HSEsol predicts that cuprite (copper(I) oxide) (+1.5% uniaxial strain along [001], other dimensions held) has a theoretical band-gap energy of 1.85 eV. When unstrained Cu2O (cuprite, Pn-3m) is measured, the band gap is 2.17 eV (single crystal, 1.2 K, optical absorption).
DFT (PBE) predicts that La2Al2Br (space group #166) has a heat of formation of -0.90 eV per atom.
r2SCAN+rVV10 predicts that Hf2In3CCl2 (space group #164) has a heat of formation of -1.05 eV per atom.
HSE06 hybrid DFT gives CaMg2F6 (space group #62) an atomic volume of 12.0 Å^3/atom.
WC gives Ag2PtCl6 (space group Fm-3m) (on the lattice of K2PtCl6) a theoretical band-gap energy of 1.47 eV.
DFT-LDA predicts that AlB2-type yttrium diboride has an average DOS within approximately ±0.2 eV of the Fermi level of 0.338 states/eV per atom and an average vF of 5.872 10⁵ m/s.
r2SCAN meta-GGA predicts that CuGaBr4 (space group P-42c) has a magnetization M of 0.00 Bohr magnetons per atom.
r2SCAN+rVV10 gives GaSeBr (space group P21/c) a magnetization M of 0.00 Bohr magnetons per atom.